Task: estimate the r²SCAN+rVV10 result for Bi<sub>4</sub>Te<sub>2</sub>O<sub>9</sub>Br<sub>2</sub> [P4mm].
Answer: d<sub>NN</sub>(Te–O) 1.86 Å, d<sub>NN</sub>(Bi–O) 2.25 Å and d<sub>NN</sub>(Bi–Br) 3.26 Å

Task: estimate the PET-OMat-S+D3(BJ) (machine-learned potential) result for ordered Ba<sub>1.5</sub>Sr<sub>0.5</sub>BiInS<sub>5</sub> [Cm].
Answer: cell volume per atom 26 A^3/atom

Task: estimate the TASK result for ilmenite-type magnesium metasilicate.
Answer: median energy of optical excitations 16.41 eV

Task: estimate the r²SCAN result for Rh<sub>14</sub>NiMn [P4/mmm].
Answer: magnetic moment at the Mn site -3.67 μB and magnetic moment at the Ni site 0.95 μB

Q: What does r²SCAN with spin–orbit coupling give for ordered Na<sub>0.5</sub>Li<sub>0.5</sub>BNH<sub>5</sub> [P-1]?
A: The spin-splitting energy ΔE (VB) is 0.00 meV, the linear spin-splitting coefficient for holes is 0.00 eV Å, the CB spin splitting is 0.00 meV and the SOC-induced spin-splitting parameter α (conduction band) is 0.00 eV Å.

Q: What does r²SCAN give for HfCuRbSe<sub>2</sub>S [Cmcm]?
A: The Rb-site V<sub>zz</sub> is 4.21 ×10²¹ V/m², the Rb-site field-gradient asymmetry parameter is 0.31, the magnitude of the Rb quadrupole coupling constant is 13.6 MHz, the highest-frequency Rb NQR line is 6.91 MHz, the Cu-site V<sub>zz</sub> is 1.97 ×10²¹ V/m² and the Cu-site field-gradient asymmetry parameter is 0.57.

Q: What does HSE06+D3(BJ) give for Sb substituting for Ta in Ta2Pt3S2Se8 [P-1] (1 in 4)?
A: The substitutional energy is 2.6 eV.

Q: What does r²SCAN+rVV10 give for LaOHBr<sub>2</sub> [P2<sub>1</sub>/m]?
A: The electron effective mass along a direction 11° from the reciprocal axis c* is 1.4 m₀, the m<sub>e</sub>* along b is 1.5 m₀ and the electron effective mass along a direction 11° from [100] is 1.6 m₀.

Q: What does G0W0 and the Bethe-Salpeter equation, for the lowest exciton, which may be dark or indirect give for orthorhombic silver(I) chromate (on the r2SCAN structure) (remark: estimated for the indirect exciton, with the direct one at 1.97 eV)?
A: The calculated optical band gap is 1.75 eV.
Experimentally, it has a band gap of 1.76 eV (orthorhombic, powder, UV-vis diffuse reflectance).

Q: What does rMS-RPBEl give for GaNb [P2<sub>1</sub>/m]?
A: The DOS within ~0.4 eV of E<sub>F</sub> is 0.304 states/eV per atom.

Q: What does SOGGA give for ordered IrGa<sub>0.2</sub>Al<sub>0.8</sub> [P4/mmm]?
A: The ΔE<sub>f</sub> is -0.8 eV/atom.

Q: What does r²SCAN+rVV10 give for Ga<sub>2</sub>MgTe<sub>4</sub> [R-3m]?
A: The energy above the convex hull is 27 meV/atom, the atomization energy per atom is 3.10 eV/atom, the ρ<sub>calc</sub> is 5.21 g/cm³ and the ΔH<sub>f</sub> (incl. SOC) is -0.539 eV/atom.

Task: estimate the HSE06 with spin–orbit coupling result for electrons in NaSi3BO8 [P-1].
Answer: maximum PF/τ at 300 K 3.0 ×10¹⁰ W/(m K² s), maximum PF/τ at 600 K 8.3 ×10¹⁰ W/(m K² s) and maximum PF/τ at 900 K 15 ×10¹⁰ W/(m K² s)

Task: estimate the r²SCAN with spin–orbit coupling result for LiYAuGa [F-43m].
Answer: SOC-corrected r2SCAN band gap 0.38 eV

Task: estimate the r²SCAN result for Hf2Zr [I4/mmm].
Answer: N_5d(E<sub>F</sub>) of Hf in states/(eV·Hf atom) 1.05 and N_4d(E<sub>F</sub>) of Zr in states/(eV·Zr atom) 1.34

Task: estimate the r²SCAN+rVV10 result for the (100) surface of NaCdBi [Pnma].
Answer: work function Φ 2.9 eV